DFT-HSE06 run on scheelite-type SrMoO₄ finished: calculated E_g^dir = 5.41 eV, calculated density = 4.65 g/cm³, E_compound − E_competing phases = -267 meV atom⁻¹ [lab value: density 4.662 g/cm³ (scheelite)]
r²SCAN+rVV10 run on ZnCl2 (P42/nmc) finished: calculated E_g^dir = 4.42 eV
DFT-HSE06 run on Cs2 Ir1 K1 O6 (Fm3̄m) finished: calculated E_g^dir = 1.56 eV, calculated fundamental gap including spin–orbit effects = 1.48 eV, calculated E_g^dir (with SOC) = 1.49 eV
r²SCAN+rVV10 run on Br2 Cl4 K2 Pd1 (I4/mmm) finished: calculated E_g^dir = 0.88 eV
DFT-HSE06 run on ordered Mg₀.₇₅Cd₀.₂₅S (P4̄3m) finished: calculated E_g^dir = 3.81 eV
evGW0 run on ordered In₀.₅Al₀.₅P (I4̄2d), geometry: r2SCAN finished: calculated E_g^dir = 2.64 eV [lab value: In0.5Al0.5P (alloy, F-43m): smallest direct gap 2.69 eV (film, 5 K)]
DFT-HSE06 run on Hf2 Mg2 O9 Sc2 (P3̄c1) finished: calculated E_g^dir = 6.33 eV, calculated density = 6.12 g/cm³, E_compound − E_competing phases = 68 meV atom⁻¹
r²SCAN+rVV10 run on Al1 As1 O3 (R3̄) finished: calculated E_g^dir = 4.73 eV
DFT-HSE06 run on Mg2 Mo1 O6 Ta1 (R3) finished: calculated E_g^dir = 3.15 eV
DFT-r2SCAN run on F2 K1 (C2) finished: calculated E_g^dir = 2.46 eV
DFT-HSE06 run on Ag1 Cl6 K1 Ni1 (P312) finished: calculated E_g^dir = 1.39 eV
DFT-HSE06 run on Fr2 Mg2 S3 (C2/m) finished: calculated E_g^dir = 3.15 eV, calculated fundamental gap including spin–orbit effects = 3.11 eV, calculated E_g^dir (with SOC) = 3.13 eV
DFT-HSE06 run on Li2Pb9(P4O13)2(P2O7)2 (P-1) finished: calculated E_g^dir = 5.31 eV, calculated fundamental gap including spin–orbit effects = 4.90 eV, calculated E_g^dir (with SOC) = 4.93 eV
r²SCAN+rVV10 run on Au1 Hf1 K1 Te3 (P2₁/m) finished: calculated E_g^dir = 0.29 eV, calculated fundamental gap including spin–orbit effects = 0.11 eV
DFT-HSE06 run on Hg1 Na1 O4 Os1 (Cmcm) finished: calculated E_g^dir = 1.53 eV
DFT-HSE06 run on Li4 O6 Ru1 Zn1 (C2) finished: calculated E_g^dir = 0.34 eV
DFT-HSE06 run on ordered ZnSe₀.₅S₀.₅ (P4̄m2) finished: calculated E_g^dir = 2.76 eV
DFT-HSE06 run on Cd2 I1 P3 (C2/c) finished: calculated E_g^dir = 2.30 eV, calculated fundamental gap including spin–orbit effects = 1.78 eV, calculated E_g^dir (with SOC) = 2.28 eV [lab value: band gap 1.74 eV (powder); Cd2 I1 P3 (Cc): band gap 1.83 eV]
DFT-HSE06 run on ordered K₀.₅Na₁.₅AgSb (Pm) finished: calculated E_g^dir = 1.43 eV, calculated fundamental gap including spin–orbit effects = 1.06 eV, calculated E_g^dir (with SOC) = 1.36 eV
DFT-HSE06 run on Cd3 O4 Rb2 (C2/c) finished: calculated E_g^dir = 2.06 eV, calculated fundamental gap including spin–orbit effects = 2.06 eV
DFT-HSE06 run on ordered CrSI₀.₅Br₀.₅ (Pmm2) finished: calculated E_g^dir = 1.55 eV, calculated fundamental gap including spin–orbit effects = 1.42 eV
DFT-HSE06 run on F1 N3 Ra1 (P4/nmm) finished: calculated E_g^dir = 5.83 eV, calculated fundamental gap including spin–orbit effects = 5.50 eV, calculated density = 5.24 g/cm³, E_compound − E_competing phases = 80 meV atom⁻¹
r²SCAN+U run on Fe1 O5 Sc1 Ta1 (Cmc2₁) finished: calculated E_g^dir = 2.45 eV
r²SCAN+rVV10 run on C₆H₅O₃N (P2₁) finished: calculated E_g^dir = 3.00 eV
r²SCAN0 run on Ca1 F6 Pt1 (R3̄) finished: calculated E_g^dir = 6.32 eV, calculated density = 4.86 g/cm³, E_compound − E_competing phases = -115 meV atom⁻¹ [lab value: density 4.86 g/cm³ (LiSbF6 type, powder)]
DFT-HSE06 run on Li1 Pb1 S4 U1 (Imma) finished: calculated E_g^dir = 1.66 eV
DFT-HSE06 run on Cr1 O6 Rb1 Re1 (C2) finished: calculated E_g^dir = 2.60 eV, calculated fundamental gap including spin–orbit effects = 2.58 eV
DFT-HSE06 run on iridarsenite (IrAs₂) finished: calculated E_g^dir = 1.58 eV, calculated fundamental gap including spin–orbit effects = 1.30 eV, calculated E_g^dir (with SOC) = 1.56 eV [lab value: optical gap 1.0 eV (arsenopyrite type, powder, 298 K, approximate value, diffuse reflectance)]
DFT-HSE06 run on Ag1 F5 Pt1 (C2/c) finished: calculated E_g^dir = 1.77 eV, calculated fundamental gap including spin–orbit effects = 1.82 eV, calculated E_g^dir (with SOC) = 1.84 eV
r²SCAN+U+rVV10 run on Cl6 In3 Ti1 (P2₁/c) finished: calculated E_g^dir = 1.46 eV
DFT-HSE06 run on C₁₄H₁₀Cl₄ (P2₁) finished: calculated E_g^dir = 4.76 eV, calculated fundamental gap including spin–orbit effects = 4.73 eV
DFT-HSE06 run on SrMgF4 (P21/c) finished: calculated E_g^dir = 9.18 eV, calculated fundamental gap including spin–orbit effects = 9.18 eV